With r2SCAN, we obtain for monoclinic Ta3Se4 in C2/m a net magnetic moment μ of 0.00 μ_B/atom.
Calculations on cubic BiIrTi6 in Pm-3 (+0.5% biaxial strain in the (001) plane) with PBEsol yield a minimum optical phonon frequency ω_min at the Γ point (imaginary modes negative) of 94.00 cm⁻¹.
With r²SCAN+rVV10, we obtain for SiO2(101) [P41212]/BN(0001) [P63/mmc] an ideal work of separation of 0.93 J m-2, a shortest distance across the interface of 1.49 angstrom and a dipole potential step across the interface of 2.39 eV.
With r2SCAN, we obtain for cubic Al16Pd7Zr6 in Fm-3m a vibrational contribution to the free energy at 50 K of 41 meV/atom, a vibrational contribution to the free energy at 100 K of 39 meV/atom, a vibrational contribution to the free energy at 200 K of 25 meV/atom, a vibrational contribution to the free energy at 298 K of 1 meV/atom, a vibrational contribution to the free energy at 600 K of -113 meV/atom and a vibrational contribution to the free energy at 1000 K of -322 meV/atom.
Calculations on tetragonal Bi2SnGa4Te in I-42m with HSE06 yield a calculated energy band gap of 0.00 eV.
With HSE06, we obtain for Rb2TeCl4F2 in C2/m a calculated energy band gap of 3.60 eV.
Calculations on rhombohedral BiAgLi2I6 in R3 with PBEsol yield an elastic Debye temperature θ_D of 121.5 K.
Calculations on the GaAs/ZnxCd1−xS (x = 0.375) interface on a (110) GaAs substrate with HSE06 with spin–orbit coupling yield a valence-band offset (first layer minus the second layer) of 1.474 eV, a calculated E_g(first layer) of 1.304 eV and a calculated E_g(second layer) of 2.442 eV.
Calculations on Sr2NiScPO3 in P4/nmm with PBEsol yield a modulus of elasticity in shear of 54 GPa and an elastic modulus (E) of 138 GPa.
With r2SCAN, we obtain for tetragonal GaNi2Mg in P4/mmm a volume per atom of 12.8 Å³ per atom.
With r2SCAN, we obtain for trigonal Cu3Ru4NiH2 in P3m1 a net magnetic moment μ of 0.00 μ_B/atom.
Calculations on C6H8BKN4 in Cmc21 with r²SCAN+rVV10 shifted to the HSE06 gap yield a photon energy at which the direct absorption coefficient reaches 1 μm⁻¹ of 5.87 eV, a calculated E_onset − E_g of 0.11 eV, a photon energy at which the direct absorption coefficient reaches 10 μm⁻¹ of 5.97 eV, an absorption coefficient at 589 nm from direct transitions of 0.00 per μm and a maximum theoretical PV efficiency for a 0.5-micrometer-thick absorber (direct absorption only) of 0.0 %.
Calculations on monoclinic SnHgAg2TeSe3 in Cm with r²SCAN with spin–orbit coupling (remark: The undoped crystal's own electrons and holes change the coefficient by 10 μV/K or more up to 10¹⁹ per cm³ at 300 K, up to 10²⁰ at 600 K and up to 10²⁰ at 900 K, and the second set's often at heavier doping and lower temperature too. Those values, of which some even have their sign reversed, hang on the gap, and on giving electrons and holes the same relaxation time. r2SCAN can close a real gap. HSE06 gives these bands a gap of 0.23 eV) yield an undoped electrical conductivity over relaxation time along the third principal axis at 300 K of 0.44 ×10¹⁸ per Ω m s, an undoped electrical conductivity over relaxation time along the third principal axis at 600 K of 1.4 ×10¹⁸ per Ω m s and an undoped electrical conductivity over relaxation time along the third principal axis at 900 K of 2.7 ×10¹⁸ per Ω m s.
Calculations on TiSnBi in Fddd with r2SCAN (remark: metallic, and in good metals electrons carry most of the heat) yield a B/G of 1.86, a speed of longitudinal sound waves of 3.97 km s⁻¹, a transverse elastic wave velocity v_t of 2.22 km s⁻¹, an average elastic wave velocity v_m of 2.47 km s⁻¹, a Debye characteristic temperature of 258 K and a κ_ph,min of 0.58 W/m-K.
Calculations on orthorhombic Mn2HfAsP in Pmmn (2 + 2 superlattice) with r2SCAN yield a volume per atom of 13.8 Å³ per atom.
With r²SCAN+D3(BJ)-ATM, we obtain for a neutral vacancy on the Zn sublattice (V_Zn) in tetragonal ZnPd6W in P4/mmm (32-atom cell) a density of states N(E) averaged over approximately E_F ± 0.4 eV of 0.469 states/eV per atom.
Calculations on monoclinic In2Rh4La3 in C2/m with r2SCAN (remark: elastically unstable) yield an elastic modulus c11 of 104 GPa, an elastic modulus c12 of 75.0 GPa, an elastic modulus c13 of 83.7 GPa, an elastic modulus c22 of 129 GPa, an elastic modulus c23 of 75.9 GPa and an elastic modulus c33 of 120 GPa.
With HSE06, we obtain for hexagonal NbCr3Li2O8 in P63mc a magnitude of the largest Cr magnetic moment within atomic spheres of 2.42 μ_B.
Calculations on hexagonal Bi2ZnLa6 in P-62m with r²SCAN+rVV10 yield an occupation n_5d per La atom of 2.3, an occupied La 5d band centre relative to E_F of -1.40 eV, an occupation n_4f per La atom of 0.1, an occupied La 4f band centre relative to E_F of -1.11 eV, an occupation n_3d per Zn atom of 9.9 and an occupied Zn 3d band centre relative to E_F of -6.89 eV.
With r²SCAN shifted to the HSE06 gap, we obtain for trigonal IrPtSrO6 in P312 a calculated E_onset − E_g of 0.22 eV, a photon energy at which the direct absorption coefficient reaches 10 μm⁻¹ of 1.87 eV, an absorption coefficient at 589 nm from direct transitions of 59 per μm and a maximum theoretical PV efficiency for a 0.5-micrometer-thick absorber (direct absorption only) of 24.5 %.
With PBEsol, we obtain for Sc3Mo4 in I4/mmm an E_form of 0.01 eV atom⁻¹.
Calculations on VSi2 on O-terminated diamond(110) with r2SCAN yield an interfacial energy of -2.12 J m-2.
With r2SCAN, we obtain for cubic barium hexafluorostannate (BaSnF6) in Fm-3m (remark: has imaginary modes) an ε_s of 4.5.
With r²SCAN+rVV10, we obtain for Hf3Ge2(100) [P4/mbm]/CsPbBr3(010) [Pnma] a shortest distance across the interface of 2.63 angstrom and a dipole potential step across the interface of -1.65 eV.
With r²SCAN+rVV10, we obtain for monoclinic DyTbCl3 in C2/m (remark: 4f levels left out) an energy above the convex hull of 0.0 meV/atom and a calculated density of 5.59 g/cc.
Calculations on MgAl2Se4 in I-4 with r2SCAN yield an E_form of -1.17 eV atom⁻¹.
With r²SCAN+rVV10, we obtain for monoclinic URb5Te5 in C2/m an energy above the convex hull of 101 meV/atom, an E_coh per atom of 3.14 eV atom⁻¹, a calculated density of 4.27 g/cc and a DFT+SOC formation energy of -1.090 eV atom⁻¹.
With r²SCAN shifted to the HSE06 gap, we obtain for Na2Mg(CO3)2 in R-3 a n_o(589 nm) of 1.63 and a refractive index for 589 nm light polarised parallel to the c-axis of 1.46. Measurements on it find a refractive index of 1.594 (at 589 nm, in the basal plane) and a refractive index of 1.45 (at 589 nm, along c).
Calculations on monoclinic Fe2Cu2Ge4O13 (100) in P21/m (terminated by O over a half-occupied layer of Ge, 2 O, a half-occupied layer of Ge, a half-occupied layer of Ge and Ge) with r²SCAN+U yield a site-projected magnetic moment of the outermost Fe atoms of 3.83 μ_B and a site-projected magnetic moment of the outermost Cu atoms of 0.66 μ_B.
Calculations on Sc6HfAl in P4/mmm with r2SCAN yield a Curie–Weiss temperature of 40 K.
With r²SCAN with spin–orbit coupling, we obtain for BiCu3O2(SeO3)2Cl in Pmmn a spin part of the magnetisation of 0.16 T.
Calculations on Pm-3m TmIn3(100) on I41/a NbO2(101) with r²SCAN+rVV10 (remark: this method failed a lab check: work of separation) yield an ideal work of separation of 1.49 J m-2.